{"formula": "LiGdSn", "sg": "P6̄2m, hexagonal", "xc": "r2SCAN", "compression modulus [GPa]": 51}
{"formula": "Y₅Th₃Ru₈", "sg": "Pm3̄m, cubic", "xc": "r2SCAN+rVV10", "net spin moment [μ_B/atom]": 0.00}
{"formula": "KNaLa2O4", "sg": "I-4m2", "xc": "r2SCAN", "density ρ [g/cm³]": 4.85, "E_compound − E_competing phases [meV/atom]": 59, "cohesive energy of the solid [eV per atom]": 5.46}
{"formula": "Rb2PtC2", "sg": "P-3m1", "xc": "PET-OMAD-S (machine-learned potential)", "remark": "without LO-TO splitting", "maximum zone-center phonon frequency (no LO-TO splitting) [cm^-1]": 1784, "lab value": "highest zone-centre phonon = 1833 cm⁻¹ (powder, Raman)"}